orthorhombic As4 Ba3 In2 (space group Pnnm) by r2SCAN+rVV10 → electron density-of-states effective mass 0.13 m_0, NC (300 K) 1.2e+18 per cm³, energy distance from the lowest conduction band to the next 0.24 eV, valence-band hole effective mass 0.39 m_0, density-of-states mass md* for holes 0.88 m_0, VB effective density of states at 300 K 2.1e+19 per cm³
tetragonal Bi3 Pd12 Sc1 (space group P4/mmm) by r2SCAN → heat of formation -0.39 eV per atom
monoclinic Sn2 Y3 Zn4 (space group C2/m) by r2SCAN → N(EF) with SOC 0.34 per eV per atom
monoclinic strontium dialuminate (space group C2/c) by r2SCAN → E_hull 13 meV/atom, cohesive energy per atom 6.32 eV per atom, calculated density 3.25 g cm⁻³; vs observed: SrAl4O7 (β, orthorhombic, Cmme): density 4.84 g/cm³ (single crystal, X-ray density, phase prepared at high pressure)
monoclinic B1 S4 Sb1 Sn1 (space group P21) by r2SCAN with spin–orbit coupling → intrinsic S at T = 900 K (DOS scattering model) -599 uV/K
monoclinic Li3 Mg2 O6 U1 (space group C2/m) by r2SCAN+U → hole eff. mass (2° from c) 25 m_0
Ga2AlPSb2 (space group P3m1) by HSE06 → G_VRH 37.61 GPa, Young's modulus E in the Hill approximation 93.66 GPa, C11 113.9 GPa, C12 34.28 GPa, C13 30.86 GPa, C33 132.2 GPa
tetragonal P2 S8 Zn3 (space group P-4n2) by PBEsol → unit cell dimension a 7.727 Å, c 9.040 Å; vs observed: a = 7.823, c = 9.053 Å (diffraction)
monoclinic Bi1 O4 Y1 (space group P21/c) by r2SCAN → elastic tensor component C46 5.8 GPa
trigonal Bi2 Gd1 Li2 Na1 (space group P-3m1) by r2SCAN → maximum sphere-projected spin moment 7.08 μB
hexagonal Bi5 Ti1 Y3 (space group P63/mcm) by r2SCAN+rVV10 → mean Bader basin volume V_Bader of Y 17.4 Å3, mean Bader basin volume V_Bader of Ti 12.9 Å3, mean Bader basin volume V_Bader of Bi 35.6 Å3
RbK3Na2As2 (space group P3m1) by r2SCAN+rVV10 → electron effective mass m* 0.16 m_0
tetragonal Ge1 Pt4 Si2 Sn1 Sr2 (space group P-4m2), under 8 GPa by PBEsol → volume 18.3 A^3/atom
tetragonal Al1 Ba1 Mg1 Zn2 (001) (space group I-4m2), top layer Zn, then MgAl by r2SCAN → work function 4.14 eV
delafossite CuRhO2 (space group R-3m), F substitutional on O (F_{O}) by r2SCAN with HSE06 band edges (remark: further charges may be stable) → (+1/-1) transition level above the valence band 1.36 eV, (+1/-1) transition level below the conduction band 0.89 eV
monoclinic Hf1 Se6 Ta2 (space group C2/m) by r2SCAN+rVV10 → C_abs/V of a small sphere in water (400–700 nm) 21 μm²/μm³, C_abs/V of a small sphere in water (700–1350 nm) 6.0 μm²/μm³
triclinic O20 Y1 Zr9 (space group P1) by r2SCAN → elastic tensor component C44 74.8 GPa, elastic tensor component C55 81.7 GPa, elastic tensor component C66 95.6 GPa, elastic tensor component C14 -1.1 GPa, elastic tensor component C15 -16.2 GPa, elastic tensor component C16 25.1 GPa
η-AuSn4 (space group Ccce), relaxed from Aea2 by LAK → average DOS within approximately ±0.2 eV of the Fermi level 0.379 states/eV per atom
Zr4InC2Bi (space group P-6m2) by r2SCAN → modulus of rigidity 78.0 GPa, Young's modulus 194 GPa, ν 0.24, calculated density 7.96 g cm⁻³, hydrostatic bulk modulus 126 GPa, universal anisotropy factor AU 0.00
orthorhombic Al8 Fe2 La1 (space group Pbam) by r2SCAN → avg. Bader charge (La) 1.21 e, avg. Bader charge (Fe) -3.97 e, avg. Bader charge (Al) 0.84 e
BaMn(PO4)F2 (space group P21/c) by r2SCAN+U → mean Bader basin volume V_Bader of Ba 23.5 Å3, mean Bader basin volume V_Bader of Mn 7.7 Å3, mean Bader basin volume V_Bader of P 2.8 Å3, mean Bader basin volume V_Bader of O 14.6 Å3, mean Bader basin volume V_Bader of F 13.0 Å3
orthorhombic Ag1 Mg1 Zn1 (space group Imma) by r2SCAN → ρλ along the worst axis 15.6 ×10⁻¹⁶ Ω m²
monoclinic Cd1 Cl2 O2 Pb2 (20-3) (space group C2/m), top layer Pb, then O, Cl and O, from the bulk band edges by r2SCAN+rVV10 → surface IP 5.79 eV
orthorhombic magnesium diselenite (space group Pbcn), n-type carriers by HSE06 with spin–orbit coupling → peak τ-scaled power factor σS²/τ at 300 K 4.9 ×10¹⁰ W/(m K² s), peak τ-scaled power factor σS²/τ at 600 K 11 ×10¹⁰ W/(m K² s), peak τ-scaled power factor σS²/τ at 900 K 16 ×10¹⁰ W/(m K² s)